Compound; Space group; lab value; Functional; Result
Sr2Pd2Zn; C2/c; -; r²SCAN; "energy above the convex hull 0.0 meV/atom; cohesive energy (E_coh) 3.26 eV per atom; total DOS at the Fermi energy 0.45 per eV per atom; band value of the electronic specific heat coefficient 5.30 mJ/(mol K²); density ρ 6.28 g/cm^3"
La4YMg5; P4/mmm; -; r²SCAN; "energy above the convex hull 4 meV/atom; cohesive energy (E_coh) 2.96 eV per atom; total DOS at the Fermi energy 1.00 per eV per atom; band value of the electronic specific heat coefficient 23.7 mJ/(mol K²); density ρ 4.14 g/cm^3"
BAl3P3As; Pmm2; -; PET-OMAD-S (machine-learned potential); "frequency of the lowest Γ-point optical mode (negative values denote imaginary frequencies) 79.86 1/cm; mean coefficient of linear thermal expansion at T = 300 K 3.599 ppm/°C; Grüneisen parameter at 300 K 0.544; molar heat capacity at constant pressure and 300 K 162.40 J/(mol K); absolute entropy at 298.15 K 168.80 J/(mol K)"
BaGa7; C2/m; -; r²SCAN; "energy above the convex hull 107 meV/atom; cohesive energy (E_coh) 2.95 eV per atom; total DOS at the Fermi energy 0.25 per eV per atom; band value of the electronic specific heat coefficient 4.72 mJ/(mol K²); density ρ 5.97 g/cm^3"
Cu5Au6In; P2/m; -; r²SCAN; "energy above the convex hull 27 meV/atom; cohesive energy (E_coh) 3.60 eV per atom; total DOS at the Fermi energy 0.29 per eV per atom; band value of the electronic specific heat coefficient 8.2 mJ/(mol K²); density ρ 14.57 g/cm^3; formation enthalpy with spin-orbit coupling -0.075 eV per atom"
Cu5Au6Si; Immm; -; r²SCAN; "energy above the convex hull 48 meV/atom; cohesive energy (E_coh) 3.73 eV per atom; total DOS at the Fermi energy 0.29 per eV per atom; band value of the electronic specific heat coefficient 8.2 mJ/(mol K²); density ρ 14.39 g/cm^3; formation enthalpy with spin-orbit coupling -0.015 eV per atom"
Y4N3; I4/mmm; -; r²SCAN; "energy above the convex hull 69 meV/atom; cohesive energy (E_coh) 6.02 eV per atom; total DOS at the Fermi energy 0.29 per eV per atom; band value of the electronic specific heat coefficient 4.83 mJ/(mol K²); density ρ 5.56 g/cm^3"
FeNi; C2/m; FeNi (tetrataenite, P4/mmm): density 8.28 g/cm³; r²SCAN; "energy above the convex hull 91 meV/atom; cohesive energy (E_coh) 4.67 eV per atom; total DOS at the Fermi energy 0.62 per eV per atom; band value of the electronic specific heat coefficient 2.94 mJ/(mol K²); density ρ 8.48 g/cm^3"
Ba2IrInN; P4/mmm; -; r2SCAN+rVV10; "energy above the convex hull 99 meV/atom; cohesive energy (E_coh) 4.46 eV per atom; total DOS at the Fermi energy 0.47 per eV per atom; band value of the electronic specific heat coefficient 5.55 mJ/(mol K²); density ρ 7.46 g/cm^3; formation enthalpy with spin-orbit coupling -0.564 eV per atom"
MgMoRh2; P4/mmm; -; r²SCAN; "energy above the convex hull 34 meV/atom; cohesive energy (E_coh) 4.88 eV per atom; total DOS at the Fermi energy 0.62 per eV per atom; band value of the electronic specific heat coefficient 5.88 mJ/(mol K²); density ρ 9.22 g/cm^3"
Sc5Se7; P-1; -; r2SCAN+rVV10, quasi-harmonic to first order, at constant pressure, with the electrons' part, if any; r2SCAN-calculated heat capacity Cp at 300 K 288 J/(mol K)
tetragonal CsAgCl2; -; -; r2SCAN+rVV10; "S_vib(50 K) 46.0 J/(mol K); S_vib(100 K) 95.2 J/(mol K); S_vib(200 K) 156.8 J/(mol K); S_vib(298 K) 195.2 J/(mol K); S_vib(600 K) 264.0 J/(mol K); S_vib(1000 K) 314.8 J/(mol K)"
TaWB3; Cmcm; -; r²SCAN; "energy above the convex hull 30 meV/atom; cohesive energy (E_coh) 7.47 eV per atom; total DOS at the Fermi energy 0.27 per eV per atom; band value of the electronic specific heat coefficient 3.15 mJ/(mol K²); density ρ 13.73 g/cm^3; formation enthalpy with spin-orbit coupling -0.557 eV per atom"
LaTi4Se8; C2; -; r2SCAN, quasi-harmonic to first order, at constant pressure, with the electrons' part, if any; r2SCAN-calculated heat capacity Cp at 300 K 312 J/(mol K)
ZnCrN2; Pna21; -; r²SCAN; "energy above the convex hull 57 meV/atom; cohesive energy (E_coh) 4.05 eV per atom; total DOS at the Fermi energy 0.08 per eV per atom; band value of the electronic specific heat coefficient 0.76 mJ/(mol K²); density ρ 5.37 g/cm^3"
perovskite SrIrO3; -; Sommerfeld coefficient 3 mJ/(mol K²); r²SCAN; "energy above the convex hull 50 meV/atom; cohesive energy (E_coh) 5.28 eV per atom; total DOS at the Fermi energy 0.40 per eV per atom; band value of the electronic specific heat coefficient 4.70 mJ/(mol K²); density ρ 8.85 g/cm^3; formation enthalpy with spin-orbit coupling -1.829 eV per atom"